Computed values

[rev-vdW-DF2] monoclinic B4 F4 Ge1 O6 Sn1 [No. 8]: ΔH_f = -2.5 eV per atom
[DFT-r2SCAN] tetragonal B2 N1 P1 [No. 122]: mean atomic volume = 9 A^3/atom
[HSE06 + spin-orbit coupling] tetragonal copper indium aluminum telluride (Cu2InAlTe4) [No. 121], free holes: 900 K Seebeck coefficient when doped to 1e+18 carriers per cubic centimeter = 579 uV/K, 900 K Seebeck coefficient when doped to 1e+19 carriers per cubic centimeter = 410 uV/K, 900 K Seebeck coefficient when doped to 1e+20 carriers per cubic centimeter = 223 uV/K, 900 K Seebeck coefficient when doped to 1e+21 carriers per cubic centimeter = 90 uV/K
[SCAN+rVV10] orthorhombic lutetium sulfide (Lu2S3) [No. 62]: calculated bandgap = 0.9 eV; vs measured: Lu2S3 (R-3c): band gap = 3.44 eV (295 K, optical absorption edge)
[DFT-r2SCAN] monoclinic F7 Rb2 Te1 [No. 15]: spacing between the uppermost valence band and the next one of like spin = 2.37 eV
[rev-vdW-DF2] trigonal Ca2 H2 O3 [No. 164], uniaxially strained by +1.6% along [11-20]: strong-absorption onset (α = 10 μm⁻¹) = 4.986 eV, optical reflectivity at a wavelength of 589 nm = 8.258 %, index of refraction at 589 nm = 1.806, optical constant k at λ = 589 nm = 0.000, index of refraction at 193 nm = 1.905, optical constant k at λ = 193 nm = 0.424
[r²SCAN+rVV10] La4CBi2 [P21/m]: hull distance = 62 meV per atom, crystal binding energy relative to isolated atoms = 5.04 eV per atom, ρ_calc = 7.19 g/cm³, formation energy per atom including spin-orbit coupling = -0.784 eV per atom
[DFT-PBEsol] cubic magnesium lutetium oxide (MgLu3O) [No. 221]: lowest optical-branch frequency at the BZ center (negative for an imaginary mode) = 98.34 1/cm
[DFT-r2SCAN] trigonal scandium zirconium nitride (Sc2ZrN3) [No. 164], (10-12)-oriented surface: work function = 2.1 eV
[DFT-r2SCAN] rhombohedral intermetallic Hf3Co8Cu [No. 160], neutral cobalt vacancy defect, 9b lattice site, (x, y, z) = (0.17, 0.83, 0.9), Co-rich chemical potential limit: E_f (unrelaxed) = 1.78 eV, change in net magnetic moment = -0.7 μ_B
[DFT-r2SCAN] Mg5Rh3 [I4/mmm]: CIE 1976 lightness = 81, colour parameter a* = 2, b* coordinate in CIELAB colour space = 8, C* (CIELAB color) = 8
[DFT-PBEsol] Cu3Au-type VIr3 (remark: without LO-TO splitting): highest Γ-point phonon frequency = 185 1/cm
[r²SCAN+rVV10] amorphous Al57Sr43 oxide (remark: a learned potential made the glass): high-frequency dielectric constant ε_∞ = 2.86, static dielectric constant = 10.0
[HSE06 + spin-orbit coupling] tetragonal Al1 P1 S4 [No. 112], free holes: (PF/τ)_max (300 K) = 7.1 ×10¹⁰ W/(m K² s), (PF/τ)_max (600 K) = 14 ×10¹⁰ W/(m K² s), (PF/τ)_max (900 K) = 17 ×10¹⁰ W/(m K² s)
[DFT-r2SCAN] rhombohedral cadmium mercury zinc telluride (CdHg2Zn2Te5) [No. 160]: calculated bandgap = 0.3 eV
[DFT-r2SCAN] Zr2Pd2InBi [I-42d], at 300 K: cutoff frequency for 50% of the phonon heat transport = 41 1/cm, cutoff frequency for 90% of the phonon heat transport = 98 1/cm
[r²SCAN+SOC] tetragonal hafnium vanadium germanide (HfVGe) [No. 129], (001)-oriented surface, 7.2 Å slab: surface energy per unit area = 2.4 J/m^2
[DFT-r2SCAN] tetragonal intermetallic NiCu6Ga [No. 139]: average Bader volume of Ni = 11.9 Å^3, average Bader volume of Cu = 11.5 Å^3, average Bader volume of Ga = 12.1 Å^3
[DFT-r2SCAN] monoclinic zirconium carbide (Zr4C3) [No. 12]: average Bader volume of Zr = 14.7 Å^3, average Bader volume of C = 15.1 Å^3
[rVV10] monoclinic C7H5As [No. 7]: reciprocal of the direction-averaged inverse hole effective mass = 1.527 m₀, polycrystalline shear modulus in the Voigt-Reuss-Hill approximation = 3.13 GPa, VRH Young's modulus = 8.42 GPa, Poisson's ratio from the Hill-averaged bulk and shear moduli = 0.346
[r²SCAN+rVV10] wurtzite-stannite Ag2HgSnSe4: stiffness coefficient c44 = 10.0 GPa, stiffness coefficient c55 = 9.1 GPa, stiffness coefficient c66 = 7.9 GPa
[DFT-r2SCAN] Ag3BS3 [C2/c]: occupation n_4d per Ag atom = 9.8, mean energy of the filled silver 4d states measured from the valence band edge = -3.51 eV, occupation n_2p per B atom = 2.3, occupation n_3p per S atom = 4.6, mean energy of the filled sulfur 3p states measured from the valence band edge = -3.41 eV
[r²SCAN+rVV10] P63mc InN(11-20) on F-43m AlSb(110): ideal work of separation = 1.67 J/m^2, minimum atom–atom distance between film and substrate = 1.78 Å, interface dipole = -0.18 eV
[DFT-r2SCAN] trigonal Au1 Cu1 Fr1 K1 Te2 [No. 156]: ΔH_f = -0.7 eV per atom